compound & symmetry & system & measured & functional & remark & result \\
\hline
AgPd3O6 & Cmmm & - & - & DFT-r2SCAN & - & stiffness coefficient c44 14.6 GPa; stiffness coefficient c55 50.1 GPa; stiffness coefficient c66 109 GPa \\
Cs2NaLuAt6 & Fm-3m & - & - & r2SCAN+SOC & - & magnitude of the valence-band spin splitting 0.00 meV; linear-in-k valence-band spin-splitting parameter 0.00 eV Å; SOC-induced conduction-band spin splitting 0.00 meV; SOC-induced spin-splitting parameter α (conduction band) 0.00 eV Å \\
CaAlBiO & P63mc & - & - & mBJ & - & theoretical Eg^dir 1.920 eV \\
PbSnS2 & C2/m & neutral lead antisite on the sulfur site (site 4 of 4), 48-atom cell & - & DFT-HSE06 & doubtful: the cells may differ in a second way, such as a distortion that only some of them made, so their differences needn't come from the stated change & theoretical gap between the highest occupied and lowest unoccupied levels 0.000 eV \\
4H-AlN & - & substitutional titanium on the aluminum site, site 2a at 0 0 0 & - & r2SCAN with HSE06 band edges & - & ZPL for capture of a valence-band hole (initial charge state 0) 4.01 eV; lattice reorganization energy λ (h⁺ capture, initial q = 0) 0.84 eV; average phonon energy ⟨ħω⟩ for hole trapping at a defect of charge 0 82 meV; Huang–Rhys factor S (lower bound, hole capture, q = 0) 10.3; classical hole capture barrier from the configuration coordinate diagram (initial charge 0) 2.98 eV; emission peak energy for radiative hole capture in charge state 0 3.17 eV \\
Sr8Bi4OF2 & I4/mmm & - & - & r2SCAN+rVV10 & - & Sr–O nearest-neighbor distance 2.48 Å; Sr–F nearest-neighbor distance 2.49 Å; Sr–Bi nearest-neighbor distance 3.36 Å; Bi–F nearest-neighbor distance 3.38 Å \\
YF3 & P6_3/mmc & - & YF3 (Pnma): volume 11.96 Å³/atom (diffraction) & DFT-HSE06 & - & volume per atom 11.6 Å³ per atom \\
GaNbO4 & I4_1md & - & - & DFT-r2SCAN & - & electric field gradient Vzz at Ga -1.65 ×10²¹ V/m²; ηQ(Ga) 0.75; Ga quadrupolar coupling magnitude 6.81 MHz; highest nuclear quadrupole resonance frequency of gallium 3.71 MHz; electric field gradient Vzz at Nb 4.24 ×10²¹ V/m²; ηQ(Nb) 0.83 \\
BaTi2O5 & Cmce & - & - & DFT-r2SCAN & - & bulk modulus K 102 GPa \\
ZrTaSn2Se8 & P2/m & two-dimensional crystal, 2 layers & - & DFT-r2SCAN & doubtful: the cells may differ in a second way, such as a distortion that only some of them made, so their differences needn't come from the stated change & density of states N(E) averaged over approximately EF ± 0.2 eV 0.150 states/eV per atom \\
BaSiAs2 & I-42d & - & - & r2SCAN+rVV10 & - & enthalpy of formation -0.80 eV per atom \\
CsAlO(TeO3) & Pnma & - & - & DFT-r2SCAN & - & shear modulus of elasticity 13 GPa; modulus of elasticity 34 GPa \\
bütschliite K2Ca(CO3)2 & - & electron carriers & - & r2SCAN+SOC & - & maximum S²σ/τ at 300 K for abs(S) ≥ 100 μV/K 3.8 ×10¹⁰ W/(m K² s); maximum S²σ/τ at 600 K for abs(S) ≥ 100 μV/K 17 ×10¹⁰ W/(m K² s) \\
V6ZnAl5(011) slab & Immm & terminated by V over Al and V & - & DFT-r2SCAN & - & work function Φ 3.85 eV \\
Ca3SbO6 & R-3 & - & - & DFT-r2SCAN & - & electric field gradient Vzz at Ca -1.64 ×10²¹ V/m²; ηQ(Ca) 0.54; Ca quadrupolar coupling magnitude 1.62 MHz; highest nuclear quadrupole resonance frequency of calcium 0.336 MHz \\
InAl2As2Sb & Pm & - & - & MACE-MPA-0 (machine-learned potential) & - & lowest optical-branch frequency at the BZ center (negative for an imaginary mode) 35.17 1/cm \\
amorphous Ta0.71Al0.17Y0.12Ox & - & - & - & r2SCAN+rVV10 & a learned potential made the glass; this method failed its lab check; its conductivities tend to be low & 100 K thermal conductivity by the Allen-Feldman (AF) method 0.356 W/(m K); 150 K thermal conductivity by the Allen-Feldman (AF) method 0.482 W/(m K); 200 K thermal conductivity by the Allen-Feldman (AF) method 0.571 W/(m K); 250 K thermal conductivity by the Allen-Feldman (AF) method 0.637 W/(m K); 400 K thermal conductivity by the Allen-Feldman (AF) method 0.750 W/(m K); 500 K thermal conductivity by the Allen-Feldman (AF) method 0.788 W/(m K) \\
Hf3Al2 & P42/mnm & (112) surface & - & DFT-r2SCAN & - & work function Φ 4.16 eV \\
Mg2RhZn & Cmcm & - & - & DFT-r2SCAN & - & 4d-projected local density of states at the Fermi level per eV per rhodium atom 0.26; 3d-projected local density of states at the Fermi level per eV per zinc atom 0.005 \\
MoAs2 & P6_3/mmc & - & - & PBEsol+DMFT & - & largest paramagnetic-state d-shell local moment at long times 0.063 μ_B; highest instantaneous on-site magnetic moment of the d electrons 1.751 μ_B; effective mass enhancement 1.088 \\
amorphous SiAlOx (Si:Al = 77:23) & - & - & - & r2SCAN+rVV10 & a learned potential made the glass; the cells have voids & volumetric mass density 2.35 g/cc \\
amorphous germanium-oxygen (33.3 at.% Ge and 66.7 at.% O) & - & substitutional tungsten on the germanium site & - & DFT-HSE06 & this method missed its lab check; a learned potential made the glass; only 2 of 6 sites gave a value & σ of the vertical level E − EV over sites, q = 0 → -1 0.36 eV \\
ScTiMn4 & F-43m & -1% biaxial strain in the (111) plane & - & WC & - & magnetic moment per atom 0.25 μB/atom \\
ZnNi2O4 & I41/amd & - & - & r2SCAN+U shifted to the HSE06 gap & - & RI (long-wavelength limit) 2.58; ion-clamped dielectric constant 6.68; optical constant n at 589 nm 3.47; double refraction at long wavelengths 0.277; birefringence at 589 nm 0.713; photon energy hν at the 1 per micron onset of direct absorption 1.99 eV \\